{"compound": "LiAg₁₁Au₄", "space_group": "No. 139", "method": "r2SCAN", "mean atomic volume [Å3/atom]": 17.1}
{"compound": "Cs₃Hg₂CdCl₉", "space_group": "No. 164", "method": "r2SCAN+rVV10", "mean atomic volume [Å3/atom]": 29.1}
{"compound": "HfTaW₂C₄", "space_group": "No. 12", "system": "biaxially strained by +0.8% in the (001) plane", "method": "PET-OMat-S (machine-learned potential)", "mean atomic volume [Å3/atom]": 11.3}
{"compound": "In₃Al₂Sb₃As₂", "space_group": "No. 8", "system": "at a pressure of 1.5 GPa", "method": "r2SCAN", "mean atomic volume [Å3/atom]": 29.1}
{"compound": "Y₂CoNi₂", "space_group": "No. 71", "method": "r2SCAN", "mean atomic volume [Å3/atom]": 17.8}
{"compound": "GeB₂Se₅", "space_group": "No. 2", "method": "r2SCAN+rVV10", "mean atomic volume [Å3/atom]": 23.6}
{"compound": "Ca₃Cu₂Zn₇", "space_group": "No. 166", "method": "r2SCAN", "mean atomic volume [Å3/atom]": 17.8}
{"compound": "lutetium sulfide (Lu₂S₃)", "space_group": "No. 12", "method": "r2SCAN+D4", "mean atomic volume [Å3/atom]": 23.8}
{"compound": "NiPd₃In₂", "space_group": "No. 164", "method": "r2SCAN", "mean atomic volume [Å3/atom]": 15.9}
{"compound": "Na₂InPb", "space_group": "No. 216", "method": "LDA", "mean atomic volume [Å3/atom]": 25.2}
{"compound": "MgIn₅Sn₂", "space_group": "No. 55", "method": "r2SCAN", "mean atomic volume [Å3/atom]": 25.6}
{"compound": "Hf₃S₅Te", "space_group": "No. 157", "method": "vdW-DF-cx", "mean atomic volume [Å3/atom]": 23.7}
{"compound": "BeSnP₂", "space_group": "No. 122", "method": "r2SCAN", "mean atomic volume [Å3/atom]": 19.9}
{"compound": "trigonal lithium potassium sulfate", "method": "r2SCAN", "mean atomic volume [Å3/atom]": 14.1, "experiment": "KLiSO4 (P63): volume = 14.12 Å³/atom (diffraction)"}
{"compound": "Pd₂B", "space_group": "No. 58", "system": "biaxially strained by -2.4% in the (100) plane", "method": "HSE06", "mean atomic volume [Å3/atom]": 12.4, "experiment": "unstrained Pd2B (Pnnm): volume = 12.47 Å³/atom (diffraction)"}
{"compound": "Ca₄CuAu", "space_group": "No. 15", "method": "r2SCAN", "mean atomic volume [Å3/atom]": 29.6}